Calculated properties

* ordered Ga0.5Al1.5O3 (space group R-3, rhombohedral): HSE06 calculated band gap 6.89 eV [experiment: Ga0.5Al1.5O3 (alloy, R-3c): band gap 7.88 eV (film, XPS energy-loss onset)]
* K3Sb2Cl9 (space group P-3m1, trigonal): r²SCAN+rVV10 in-plane electron effective mass m*ab 0.87 m_e, electron m* (∥ c) 0.56 m_e
* calcium cerium fluoride (CaCeF6) (space group Fm-3m, cubic): r2SCAN ΔEf -4.03 eV atom⁻¹
* MnAl2Se2S2 (space group C2), at 600 K: r2SCAN κ_lat 3.7 W m-1 K-1, lattice contribution to thermal conductivity in the isotopically pure limit 3.7 W m-1 K-1, phonon thermal conductivity for a grain size of 100 nm 2.3 W m-1 K-1, thermal diffusivity due to phonons 2.2 mm²/s, volumetric heat capacity at constant volume 1.71 MJ/(m³ K), heat-capacity-weighted anharmonic phonon linewidth as a percentage of frequency 2.2